Computed values

[r2SCAN] MoCr2AsO8 [Immm]: theoretical density = 5.58 g cm⁻³, cohesive energy = 5.20 eV per atom
[r2SCAN+rVV10] MnLa2O2Cl4 [P-4m2]: theoretical density = 4.43 g cm⁻³, ΔE vs. competing phases = 52 meV/atom, cohesive energy = 5.43 eV per atom
[PBEsol] gallium nitride (GaN), -2.25% biaxial strain in the (0001) plane: compression modulus = 218 GPa [measured: unstrained GaN (hexagonal, P63mc): bulk modulus = 210 GPa (Voigt average of measured single-crystal stiffnesses)]
[r2SCAN] TlMn2SbTe [I4_1md]: degree of spin polarisation of a current flowing in the best direction = 0.0 %, largest altermagnetic splitting between spin-up and spin-down bands = 0.00 eV, average altermagnetic (AM) splitting of opposite-spin bands = 0.000 eV, stabilization energy of the best altermagnetic state over the best non-altermagnetic state = 0.0 meV per magnetic atom
[r2SCAN] NbTi3N4 [P4/mmm]: enthalpy of formation = -1.73 eV per atom
[G0W0@r2SCAN] RbNaBaH4 [I4mm], start: r²SCAN: minimum direct band gap Eg (G0W0 on r2SCAN) = 5.65 eV, difference between the direct and fundamental band gaps (G0W0 from r2SCAN) = 0.11 eV
[r2SCAN] LaRh2Ga [P63/mmc]: magnetic moment per atom = 0.00 μ_B/atom
[PBEsol] lead titanate (PbTiO3) [P4mm], +1.5% biaxial strain in the (001) plane: C11 = 242.6 GPa, C12 = 96.67 GPa, C13 = 71.00 GPa, C33 = 85.97 GPa, C44 = 8.55 GPa [measured: unstrained PbTiO3 (P4mm): C33 = 105 GPa (single crystal, Brillouin scattering); unstrained PbTiO3 (perovskite, P4mm): C12 = 97 GPa (300 K, Brillouin scattering), C44 = 65 GPa (300 K, Brillouin scattering); unstrained PbTiO3 (tetragonal, P4mm): C11 = 237 GPa, C13 = 70 GPa]
[HSE06] lithium cuprate (Li2CuO2) [Immm]: magnetic moment per atom = 0.00 μ_B/atom [measured: saturation moment per atom = 0.198 μB (single crystal, in a saturating field, 1.45 K, pulsed-field magnetization to 60 T)]
[PET-MAD-S 1.6 (machine-learned potential)] fluorite-type cobalt disilicide, +1.5% uniaxial strain along [001]: lowest Γ-point phonon frequency excluding acoustic modes (imaginary reported as negative) = 287.4 cm-1
[PBEsol] Ag3PdNa2 [R-3m]: Allen–Dynes logarithmic average frequency = 10.4 meV, product λ⟨ω²⟩ of EPC constant and mean square phonon frequency = 23 meV²
[r2SCAN] AlPbB2O5F [Cm]: average volume per atom = 11.8 Å³/atom
[MACE-MPA-0 (machine-learned potential)] Ta2NbN3 [P-6]: compression modulus = 362 GPa
[PBE+D3(BJ)] MoNbS4 [Cm]: average volume per atom = 17.6 Å³/atom
[PBEsol] TiSi3C4 [P-4m2], +2% biaxial strain in the (001) plane: out-of-plane strain normal to (001) = -1.667 %
[HSE06] SrCa4O5 [R-3m]: calculated band gap Eg = 5.06 eV